DFT results

compound, symmetry, case, measured, method, remark, result
C11H9ClN2, P-1, -, -, r²SCAN+rVV10, -, shear modulus μ 5.8 GPa; modulus of elasticity 15.2 GPa; transverse contraction ratio 0.30; theoretical density 1.51 g/cc; hydrostatic bulk modulus 11.6 GPa; universal elastic anisotropy index 2.1
AuCeKSe3, Cmcm, -, -, r²SCAN+rVV10, -, ⟨V_Bader⟩(K) 21.0 Å³; ⟨V_Bader⟩(Ce) 19.1 Å³; ⟨V_Bader⟩(Au) 24.0 Å³; ⟨V_Bader⟩(Se) 32.6 Å³
AsBiPb2Rb2, P3m1, -, -, PET-MAD-S 1.6 (machine-learned potential), -, Hill-averaged shear modulus G_H 12.13 GPa; Hill-averaged Young's modulus 30.46 GPa; second-order elastic constant C11 36.53 GPa; second-order elastic constant C12 13.49 GPa; second-order elastic constant C13 13.97 GPa; second-order elastic constant C33 31.26 GPa
B4NiO7(100) surface, F-43m, -, -, r²SCAN+U, -, γ_surf 0.94 J m⁻²
AlHoNi, P-62m, -, -, r2SCAN meta-GGA, -, (1/ρ)(dρ/dT) at 300 K 0.36 % per K; specific electrical resistance at 77 K 7.0 μΩ·cm; lowest 8 nm nanowire resistivity among the three axes at 300 K 28 μΩ·cm; current-weighted carrier mean free path ℓ (300 K) 3.4 nm; Drude momentum relaxation time at 300 K 7.1 fs; electronic thermal conductivity LσT at 300 K (Wiedemann–Franz) 18 W/m-K
BPtRh2Sc, P4/mmm, -, -, RPA@r²SCAN, doubtful: it includes the strain energy of another functional's geometry, E_f -0.79 eV/atom
LiNa2Nb3O6, Cm, -, -, LMBJ, -, hole eff. mass (directional harmonic avg.) 0.962 mₑ
AgAmBaSe3, Cmcm, -, -, r²SCAN+rVV10, -, Am magnetic moment 6.04 Bohr magnetons
Sc2Mg2Fe, I4/mmm, -, -, r2SCAN meta-GGA, -, total magnetic moment per atom 0.00 μ_B/atom
AgBa2P, R3m, -, -, r2SCAN meta-GGA, -, E_f -0.78 eV/atom
dihydroxyaluminum sodium carbonate, Imma, -, "formation enthalpy = -1963 kJ/mol (powder, 298 K, HCl solution calorimetry)", r2SCAN meta-GGA, -, E_f -1.97 eV/atom
B3Fe4, C2/c, -, -, r2SCAN meta-GGA, -, total magnetic moment per atom 1.23 μ_B/atom
MgHgTe2, I-42d, interstitial H, -, HSE06 hybrid DFT, -, transition level (+/−) above E_v 1.24 eV; transition level (+/−) below E_c 0.40 eV
Br6LiPb2, Pnnm, -, -, r²SCAN+rVV10, -, R at λ = 450 nm 12 %; R at λ = 550 nm 12 %; R at λ = 633 nm 13 %; R at λ = 650 nm 13 %
glassy Si0.65La0.3B0.05O1.825, -, -, -, r²SCAN+rVV10, a learned potential made the glass, mass per unit volume 3.73 g/cc
H6Ti5, Immm, -, -, r2SCAN meta-GGA, -, D(E_F) 0.42 per eV per atom